{"compound": "SiSn9", "space_group": "R3m, no. 160", "method": "GFN1-xTB (tight binding)", "mean atomic volume [Å3/atom]": 32.9}
{"compound": "As2Ga2K2O7", "space_group": "Imm2, no. 44", "method": "r2SCAN", "mean atomic volume [Å3/atom]": 18.0}
{"compound": "MgTaRu2", "space_group": "Fm-3m", "method": "r2SCAN", "mean atomic volume [Å3/atom]": 15.0}
{"compound": "SeTeY2", "space_group": "R3m, no. 160", "system": "uniaxial strain ∥ [11-20]: -0.75%", "method": "PBEsol", "mean atomic volume [Å3/atom]": 25.4}
{"compound": "hexagonal MnO3Y", "space_group": "P63cm, no. 185", "method": "r2SCAN+D3", "mean atomic volume [Å3/atom]": 12.3, "lab value": "volume = 12.41 Å³/atom (293 K, diffraction)"}
{"compound": "B6BrO10Rb3", "space_group": "R3m, no. 160", "method": "r2SCAN", "mean atomic volume [Å3/atom]": 13.9}
{"compound": "AcIr3Zn2", "space_group": "P6/mmm, no. 191", "method": "r2SCAN", "mean atomic volume [Å3/atom]": 17.9}
{"compound": "TiCoPd2", "space_group": "P4/mmm", "method": "r2SCAN", "mean atomic volume [Å3/atom]": 13.8}
{"compound": "HfPd2Se6", "space_group": "C2/m, no. 12", "system": "(010) in-plane biaxial strain of -2%", "method": "r2SCAN+rVV10", "mean atomic volume [Å3/atom]": 22.5}
{"compound": "LiO12P4Y", "space_group": "C2/c, no. 15", "method": "r2SCAN", "mean atomic volume [Å3/atom]": 12.3}
{"compound": "zinc-blende InSb", "method": "WC", "mean atomic volume [Å3/atom]": 34.3, "lab value": "volume = 33.85 Å³/atom (diffraction)"}
{"compound": "Ag5In2Zn2", "space_group": "P-1, no. 2", "method": "r2SCAN", "mean atomic volume [Å3/atom]": 17.9}
{"compound": "Ba2MnO6Ta", "space_group": "C2/c, no. 15", "method": "r2SCAN+U", "mean atomic volume [Å3/atom]": 13.4}
{"compound": "SrRu0.25V0.75O3", "space_group": "Pm-3m, no. 221", "system": "random solid solution", "method": "r2SCAN+U", "mean atomic volume [Å3/atom]": 11.6}
{"compound": "FePt4Rh", "space_group": "Amm2, no. 38", "method": "HISS", "remark": "doubtful", "mean atomic volume [Å3/atom]": 14.7}
{"compound": "CuGe2Mg2", "space_group": "C2/m, no. 12", "method": "r2SCAN", "mean atomic volume [Å3/atom]": 17.6}
{"compound": "SSn6Te5", "space_group": "P-3m1, no. 164", "system": "(10-10) in-plane biaxial strain of -1.5%", "method": "r2SCAN+SOC", "mean atomic volume [Å3/atom]": 30.3}
{"compound": "Ti2VAu", "space_group": "P4/mmm", "method": "mBEEF", "mean atomic volume [Å3/atom]": 15.6}
{"compound": "TeP2O6F2", "space_group": "P-3", "system": "+1% biaxial strain in the (0001) plane", "method": "HSE06+D3", "mean atomic volume [Å3/atom]": 14.7}
{"compound": "CoFe3", "space_group": "P21/m, no. 11", "method": "r2SCAN", "mean atomic volume [Å3/atom]": 11.5}
{"compound": "GaSb3Ti5", "space_group": "P63/mcm, no. 193", "method": "r2SCAN", "mean atomic volume [Å3/atom]": 17.8}
{"compound": "CNa3NiO7Si", "space_group": "P21/m, no. 11", "method": "r2SCAN+U", "mean atomic volume [Å3/atom]": 11.2}
{"compound": "AuO2Rb5", "space_group": "Cmcm, no. 63", "method": "r2SCAN+rVV10", "mean atomic volume [Å3/atom]": 31.0}
{"compound": "Ir2RhSi2", "space_group": "P-3m1, no. 164", "method": "r2SCAN", "mean atomic volume [Å3/atom]": 14.0}